Computed values

Compound; Space group; Case; Method; Remark; Result; experiment
ordered GaP0.8Sb0.2; #44; (100) plane strained biaxially by +1%, remaining dimensions unchanged; PET-MAD-S 1.6 (machine-learned potential); without LO-TO splitting; top zone-centre optical mode 364 cm⁻¹; -
CsCu3TiSe4; #11; -; r2SCAN+rVV10; -; "avg. Bader charge (Cs) 0.82 e; avg. Bader charge (Cu) 0.34 e; avg. Bader charge (Ti) 1.60 e; avg. Bader charge (Se) -0.86 e"; -
VRhBi; #216; double counting: fixed, kelvin: 600; PBEsol+DMFT at 600 K with a fixed double counting; -; magnetic-ion PDOS normalized to the total DOS at the poorer DMFT gap edge (0 when the gap is absent or determined by a wide band) 0.00 %; -
Y2MnFeO6; #14; -; DFT-r2SCAN; -; compression modulus 175 GPa; -
MgO2H2 (0001) [P-3m1]/GaN (111)A [F-43m] stack; -; -; r2SCAN+rVV10 with HSE06 band edges; -; "ΔE_v (MgO2H2 relative to GaN) -2.80 eV; ΔE_c (MgO2H2 relative to GaN) 0.743 eV"; -
β-tantalum heminitride; -; -; DFT-r2SCAN; -; compression modulus 302 GPa; Ta2N (phase not stated): bulk modulus 360 GPa
ilmenite-type sodium manganese trichloride; -; -; DFT-PBEsol; -; volume per atom 23 Å^3/atom; volume 23.36 Å³/atom (diffraction)
copper; -; (311) face; r2SCAN+rVV10; -; surface energy per unit area 2.1 J/m²; Cu (Fm-3m): mean surface energy 1.78 J/m²
BaAgBi1−xPx (x = 0.267); #194; chemically disordered alloy; r2SCAN+rVV10; -; enthalpy of formation -0.8 eV/atom; -
ZrMnIr; #74; -; DFT-r2SCAN; -; "elastic stiffness constant C44 112 GPa; elastic stiffness constant C55 109 GPa; elastic stiffness constant C66 82.5 GPa"; -
Ba4HfS6; R-3c; -; r2SCAN+rVV10; -; "K/G 1.67; P-wave velocity V_P 4.28 km s⁻¹; transverse speed of sound 2.47 km s⁻¹; v_m 2.74 km s⁻¹; Debye temperature θ_D 268 K; glass limit of κ_lat 0.55 W/m-K"; -
sulvanite-type copper vanadium telluride; -; -; DFT-HSE06; -; calculated minimum vertical gap between the valence and conduction bands 1.34 eV; -